Computed values

r2SCAN predicts that Ta2O5 [C2/m] (uniaxially strained by +2.4% along [100]) has an energy relative to the unstrained cell of 0.570 meV/atom and a uniaxial stress, positive in tension of 0.737 GPa. r2SCAN gives Zr5Fe2Bi [I4/mcm] a sizes of spin moments (with spin-orbit coupling, Fe) of 2.28 μB. HSE06 gives Bi2CaO4 [C2/c] an electronic permittivity of 4.29, a refractive index of 2.07, a birefringence of 0.153, a reflectance below the gap of 0.121 and an electronic polarisability of 15.4 Å³ per formula unit. Measurements on ErPO4 (I41/amd) find a formation enthalpy of -1985 kJ/mol, or -3.429 eV/atom (powder, 298 K, oxide-melt drop solution calorimetry). HSE06 predicts that xenotime ErPO4 has an energy of formation of -3.21 eV/atom.